Computed values

PET-MAD-S 1.6 (machine-learned potential) run on Mg2Hg2ZnS5 (R3m, #160) (remark: without LO-TO splitting) finished: highest Γ-point phonon frequency = 395 cm^-1
DFT-PBEsol run on CsBiS2 (R-3m, #166) (remark: without LO-TO splitting) finished: highest Γ-point phonon frequency = 248 cm^-1
DFT-PBEsol run on InGa3Al2N6 (C222, #21) (remark: without LO-TO splitting) finished: highest Γ-point phonon frequency = 710 cm^-1
B3LYP run on CdTiTeO6 (P312, #149) (remark: without LO-TO splitting) finished: highest Γ-point phonon frequency = 686 cm^-1
PET-OMAD-S (machine-learned potential) run on Ge3Si5 (R3m, #160), ε_[0001] = +0.8%, uniaxial (remark: without LO-TO splitting) finished: highest Γ-point phonon frequency = 481 cm^-1
PET-MAD-S 1.6 (machine-learned potential) run on TiSnSe2Te2 (C2/m, #12), lattice parameters set to HfSnSe2Te2 values (remark: doubtful: it relaxed to a cell whose proportions differ from the given one's by over 8%; without LO-TO splitting) finished: highest Γ-point phonon frequency = 242 cm^-1
DFT-r2SCAN run on BaSiO3 (C2/c, #15) (remark: without LO-TO splitting) finished: highest Γ-point phonon frequency = 1118 cm^-1
PET-OMAD-S (machine-learned potential) run on Mg4IrCu (I422, #97), under 7.5 GPa (remark: without LO-TO splitting) finished: highest Γ-point phonon frequency = 340 cm^-1
DFT-PBEsol run on Cd3Zn2SeTe4 (Imm2, #44) (remark: without LO-TO splitting) finished: highest Γ-point phonon frequency = 191 cm^-1
PET-OMAD-S (machine-learned potential) run on CaCuPtSi2 (I-4m2, #119) (remark: without LO-TO splitting) finished: highest Γ-point phonon frequency = 409 cm^-1
rVV10 run on hexagonal MoTe2, ε_[0001] = +2%, uniaxial (remark: without LO-TO splitting) finished: highest Γ-point phonon frequency = 272 cm^-1 [measured: unstrained MoTe2 (P63/mmc): highest zone-centre phonon 290 cm⁻¹ (micro-Raman)]
DFT-PBEsol run on Ta3InB (Pm-3m, #221) (remark: without LO-TO splitting) finished: highest Γ-point phonon frequency = 715 cm^-1
DFT-r2SCAN run on Ti6C3N2 (C2/m, #12) (remark: without LO-TO splitting) finished: highest Γ-point phonon frequency = 742 cm^-1
DFT-HSE06 run on Mg2ZrN2 (P-3m1), -2% uniaxial strain along [0001] (remark: without LO-TO splitting) finished: highest Γ-point phonon frequency = 527 cm^-1
r²SCAN+rVV10 run on Cd3TeS2 (Fdd2) (remark: without LO-TO splitting) finished: highest Γ-point phonon frequency = 291 cm^-1
r²SCAN+U run on alpha-MnSO4 (remark: without LO-TO splitting) finished: highest Γ-point phonon frequency = 1240 cm^-1
DFT-PBEsol run on H4CuO2Br2 (C2/m) (remark: not the ground state; without LO-TO splitting) finished: highest Γ-point phonon frequency = 3330 cm^-1
PET-MAD-S 1.6+D3(BJ) (machine-learned potential) run on MgCd2HgSe4 (P3m1, #156) (remark: without LO-TO splitting) finished: highest Γ-point phonon frequency = 301 cm^-1
DFT-r2SCAN run on W2O3(PO4)2 (Pnma, #62) (remark: without LO-TO splitting) finished: highest Γ-point phonon frequency = 1254 cm^-1
optB88-vdW run on AlAsGeSe (P3m1, #156), lattice parameters set to AlAsSiSe values (remark: without LO-TO splitting) finished: highest Γ-point phonon frequency = 410 cm^-1
PET-OMat-S (machine-learned potential) run on Zr4CoPd (P4/mcc, #124) (remark: without LO-TO splitting) finished: highest Γ-point phonon frequency = 220 cm^-1
DFT-PBEsol run on V4NiGaC2 (P-6m2, #187) (remark: without LO-TO splitting) finished: highest Γ-point phonon frequency = 722 cm^-1
HISS run on AgCuF6 (R-3, #148) (remark: without LO-TO splitting) finished: highest Γ-point phonon frequency = 607 cm^-1
SevenNet-l3i5+D3(BJ) (machine-learned potential) run on AlNbO4 (Cmmm, #65) (remark: without LO-TO splitting) finished: highest Γ-point phonon frequency = 784 cm^-1
HSE06+D3(BJ) run on NbS2 (P6_3/mmc, #194), lattice parameters set to NbSe2 values (remark: without LO-TO splitting) finished: highest Γ-point phonon frequency = 417 cm^-1 [measured: unstrained NbS2 (3-layer polytype, R3m): highest zone-centre phonon 450 cm⁻¹ (Raman spectroscopy)]
DFT-PBEsol run on SrTiPt2Al (I-4m2, #119) (remark: without LO-TO splitting) finished: highest Γ-point phonon frequency = 309 cm^-1
DFT-PBEsol run on BaMg2P2O8 (P-3, #147) (remark: without LO-TO splitting) finished: highest Γ-point phonon frequency = 1164 cm^-1
DFT-r2SCAN run on CrRh4 (I4/m, #87), ε_[100] = -0.5%, uniaxial (remark: without LO-TO splitting) finished: highest Γ-point phonon frequency = 223 cm^-1
DFT-r2SCAN run on BaHBrCl (Pm, #6), (001) biaxial strain, ε = +1% (remark: doubtful: two programs disagree under PBEsol; without LO-TO splitting) finished: highest Γ-point phonon frequency = 4375 cm^-1
rVV10 run on Pd5SnSe2 (I4/mmm) (remark: without LO-TO splitting) finished: highest Γ-point phonon frequency = 205 cm^-1
DFT-PBEsol run on InGa4P4Sb (R3m, #160), shear strain of +4.5% between the [11-20] and [1-100] directions (remark: without LO-TO splitting) finished: highest Γ-point phonon frequency = 366 cm^-1
DFT-r2SCAN run on WAl5 (R32, #155), ε_[1-100] = +3.6%, uniaxial (remark: without LO-TO splitting) finished: highest Γ-point phonon frequency = 414 cm^-1